DFT results

Nb5Si3N in P63/mcm
functional: r²SCAN
L*: 78
colour parameter a*: 1
CIELAB b*: 7
C*: 7

Fe1 Ir1 Zr2 in Fm3̄m, No. 225
functional: r²SCAN
per-atom electron population of the occupied Zr(4d) states: 3.1
occupied Zr 4d band center relative to the Fermi level: -2.70 eV
per-atom electron population of the occupied Fe(3d) states: 6.9
occupied Fe 3d band center relative to the Fermi level: -1.68 eV
per-atom electron population of the occupied Ir(5d) states: 7.9
occupied Ir 5d band center relative to the Fermi level: -3.57 eV

Br2 Ca2 Cl1 F1 I1 Li1(101) in P2₁/m, No. 11
functional: r2SCAN+rVV10
surface ionization energy: 6.36 eV

hexagonal MoS₂ (0001) grown on cubic CeO₂ (111)
functional: r2SCAN+rVV10
interface separation energy: 0.36 J/m²
minimum interfacial distance: 2.95 angstrom
interfacial dipole energy: 0.06 eV

Cu7Te4 in P-3m1
functional: r²SCAN
orbital-resolved DOS at EF for Cu 3d (eV⁻¹ per Cu atom): 0.14
orbital-resolved DOS at EF for Te 5s (eV⁻¹ per Te atom): 0.005
orbital-resolved DOS at EF for Te 5p (eV⁻¹ per Te atom): 0.46

Ba3SrLu2Bi2O12 in P-4m2
functional: r²SCAN
E_form: -2.65 eV atom⁻¹

Hg1 Mg1 P4 Pb2 in I4̄, No. 82
functional: HISS+SOC
mean atomic volume: 25.8 Å^3/atom

O5 Se2(001) in P2₁/c, No. 14, top layer O, then O and Se
functional: r2SCAN+rVV10
surface energy σ: 0.21 J/m²

In0.9375Ga0.0625P/In0.9375Al0.0625As0.125P0.875 on In0.5Al0.5As(001)
functional: HSE06 + spin-orbit coupling
conduction band offset (In₀.₉₃₇₅Al₀.₀₆₂₅As₀.₁₂₅P₀.₈₇₅ relative to In₀.₉₃₇₅Ga₀.₀₆₂₅P): 0.026 eV
valence band offset (In₀.₉₃₇₅Ga₀.₀₆₂₅P relative to In₀.₉₃₇₅Al₀.₀₆₂₅As₀.₁₂₅P₀.₈₇₅): -0.042 eV
calculated bandgap of In₀.₉₃₇₅Ga₀.₀₆₂₅P: 1.381 eV
calculated bandgap of In₀.₉₃₇₅Al₀.₀₆₂₅As₀.₁₂₅P₀.₈₇₅: 1.366 eV

Y4Ru3Ag in P4/mmm
functional: r²SCAN
incompressibility: 99 GPa

Cl1 Ho1 S1 in Pmmn, No. 59, +1.5% uniaxial strain along [001]
functional: EV93
maximum site-projected spin moment: 3.775 Bohr magnetons

C₄H₄O₂N₂ in P2₁/c, No. 14
functional: r2SCAN+rVV10 shifted to the HSE06 gap
long-wavelength limit of the optical refractive index n∞: 1.99
ε∞: 3.95
real part of the complex refractive index at 589 nm: 2.18
double refraction at long wavelengths: 0.789
birefringence Δn at 589 nm: 1.079
Vd: 4.7

monoclinic wolframite-type CuWO4 in P2/c, +3% biaxial strain in the (010) plane
functional: OFR2
remark: not the ground state
maximum site-projected spin moment: 0.631 Bohr magnetons
experiment: unstrained CuWO4 (P-1): ordered moment = 0.67 μB (for Cu)

C₆H₈Cl₂N₂Pd in P2/c, No. 13
functional: HSE
calculated direct band gap: 3.116 eV
harmonic average of the effective mass of holes over crystal directions: 1.106 m₀

Bi2 Ca1 O6 in P3̄1m, No. 162
functional: r²SCAN
nearest-neighbour Bi–O distance: 2.11 angstrom
nearest-neighbour Ca–O distance: 2.41 angstrom

Cd3 O6 U1 in R3̄, No. 148
functional: r²SCAN
ab-plane hole mass: 3.9 m₀
hole effective mass along c: 8.4 m₀